DFT results

## Cr<sub>2</sub>MnGe (I-4m2, #119)
r²SCAN results
largest atomic magnetic moment: 3.30 μB
saturation magnetisation μ_0M_s: 0.63 T
modulus of the electron spin polarization P(E<sub>F</sub>): 68 %

## Ni8AlB2 (C2/m)
r²SCAN results
intensity reflection coefficient at 450 nm: 53 %
intensity reflection coefficient at 550 nm: 58 %
intensity reflection coefficient at 633 nm: 62 %
intensity reflection coefficient at 650 nm: 63 %

## amorphous ZrO2, Au on Zr's site
HSE06 results
remark: this method missed its lab check; a learned potential made the glass; only 3 of 6 sites gave a value
σ[ε<sub>vert</sub>(-1→0) − E<sub>VBM</sub>] over sites: 0.03 eV

## SrPtWO<sub>6</sub> (P312, #149)
r²SCAN results
Pt 5d PDOS per atom integrated over occupied states: 7.6
VBM-referenced center of mass of the occupied Pt 5d partial DOS: -3.58 eV
W 5d PDOS per atom integrated over occupied states: 3.0
VBM-referenced center of mass of the occupied W 5d partial DOS: -5.13 eV
O 2p PDOS per atom integrated over occupied states: 4.9
VBM-referenced center of mass of the occupied O 2p partial DOS: -3.46 eV

## Sr2CrSbO6 (C2/m)
r²SCAN results
magnetic moment: 0.30 Bohr magnetons per atom

## Ca<sub>2</sub>CoIrO<sub>6</sub> (P2<sub>1</sub>/c, #14)
r²SCAN+U results
B/G: 2.31
speed of sound (longitudinal): 6.21 km s⁻¹
S-wave velocity V<sub>S</sub>: 3.25 km s⁻¹
mean sound velocity v<sub>m</sub>: 3.64 km s⁻¹
Debye temperature: 480 K
κ<sub>min</sub>: 1.4 W/m·K

## Ra<sub>2</sub>SrS<sub>3</sub> (P-3m1, #164)
r²SCAN+rVV10 results
energy separation between the two highest valence bands: 0.00 eV

## PdGeO<sub>4</sub> (C2/m, #12), conduction electrons
r²SCAN with spin–orbit coupling results
thermoelectric power at 900 K and a carrier density of 1e+18 cm⁻³: -783 uV/K
thermoelectric power at 900 K and a carrier density of 1e+19 cm⁻³: -585 uV/K
thermoelectric power at 900 K and a carrier density of 1e+20 cm⁻³: -388 uV/K
thermoelectric power at 900 K and a carrier density of 1e+21 cm⁻³: -206 uV/K

## MgSO4·H2O (C2/c), Mg vacancy
HSE06 results
(2+/+) level relative to the valence band maximum: 0.27 eV
(2+/+) level's depth below the conduction band minimum: 7.40 eV

## Au<sub>2</sub>GaSn (Pmmn, #59)
r²SCAN results
D(E<sub>F</sub>) with spin-orbit interaction: 0.30 per eV per atom

## CsVOBrCl<sub>3</sub> (P1, #1)
HSE06 results
calculated direct band gap: 2.189 eV

## Au<sub>2</sub>ZnGa<sub>2</sub> (P-3m1, #164)
r²SCAN results
density: 11.2 g/cm³

## TbCuB5O10 (Ibam)
r²SCAN+U results
μ<sub>net</sub> without 4f moments: 1 μB per formula unit
magnetization μ₀M without 4f moments: 0.069 T

## C<sub>5</sub>H<sub>13</sub>Cl<sub>3</sub>N<sub>2</sub>Zn (P2<sub>1</sub>, #4), at 8 GPa
rVV10 results
mean atomic volume: 8.5 A^3/atom
observed: C5H13Cl3N2Zn (P21) at ambient pressure: volume = 11.21 Å³/atom (293 K, diffraction)

## CsVF3 (Pm-3m)
r²SCAN+U results
principal component of the electric field gradient at the cesium site: 0.00 ×10²¹ V/m²
principal component of the electric field gradient at the vanadium site: 0.00 ×10²¹ V/m²
principal component of the electric field gradient at the fluorine site: 8.50 ×10²¹ V/m²
EFG asymmetry parameter η at the F site: 0.00

## defect chalcopyrite zinc gallium selenide, p-type carriers
HSE06 with spin–orbit coupling results
thermoelectric power at 900 K and a carrier density of 1e+18 cm⁻³: 699 uV/K
thermoelectric power at 900 K and a carrier density of 1e+19 cm⁻³: 501 uV/K
thermoelectric power at 900 K and a carrier density of 1e+20 cm⁻³: 307 uV/K
thermoelectric power at 900 K and a carrier density of 1e+21 cm⁻³: 141 uV/K

## SrCuNpSe4 (P21/m)
r²SCAN results
mean atomic volume: 24.7 A^3/atom

## Zn3Ga2O6 (R3m)
PET-OMat-S (machine-learned potential) results
C<sub>44</sub>: 49.98 GPa
ν<sub>H</sub>: 0.351
speed of sound (longitudinal, polycrystalline): 6.198 km s⁻¹
polycrystalline transverse sound velocity: 2.966 km s⁻¹
Debye temperature derived from elastic moduli: 438.7 K

## zinc telluride, Zr<sub>Zn</sub> center
DD-RSH-CAM results
E<sub>ZPL</sub> (hole capture, initial charge 0): 1.60 eV
lattice reorganization energy λ (h⁺ capture, initial q = 0): 0.17 eV
mean phonon energy E<sub>ph</sub> for capture of a hole by the 0 charge state: 21 meV
Huang–Rhys factor (lower bound) for hole capture in the 0 charge state: 8.2
classical energy barrier for hole capture by multiphonon emission at charge 0: 3.05 eV
emission peak energy for radiative hole capture in charge state 0: 1.43 eV

## CoTi3Se6 (R-3)
r²SCAN results
plasma frequency: 1.75 eV
Fermi velocity v<sub>F</sub> (rms): 2.30 ×10⁵ m/s
interconnect figure of merit ρλ: 39.8 ×10⁻¹⁶ Ω m²
lowest Drude plasma frequency: 0.95 eV
ω<sub>p</sub>,max: 2.03 eV
resistivity × MFP along the best axis: 30.1 ×10⁻¹⁶ Ω m²

## SrIn (I4/mmm, #139)
r²SCAN results
d<sub>NN</sub>(In–In): 3.20 Å
d<sub>NN</sub>(Sr–In): 3.49 Å

## thallium lead iodide (Cmcm, #63)
HSE06 results
calculated smallest valence-to-conduction band separation at the same k-point: 2.79 eV
bandgap calculated with spin–orbit coupling (SOC): 1.97 eV
calculated lowest direct energy gap with spin–orbit effects: 1.97 eV
observed: band gap = 2.25 eV (single crystal)

## Ag2CdSiSe3S (Cm)
HSE06 with spin–orbit coupling results
thermopower S (undoped, best-conducting direction, 900 K): -396 uV/K
intrinsic Seebeck coefficient along the second most conductive axis at 900 K: -654 uV/K
Seebeck coeff. (intrinsic, 3rd most conductive direction, 900 K): -796 uV/K

## CaFe<sub>3</sub>O<sub>5</sub> (Cmcm, #63)
r²SCAN+U results
single-crystal elastic constant C44: 71.8 GPa
single-crystal elastic constant C55: 79.9 GPa
single-crystal elastic constant C66: 83.2 GPa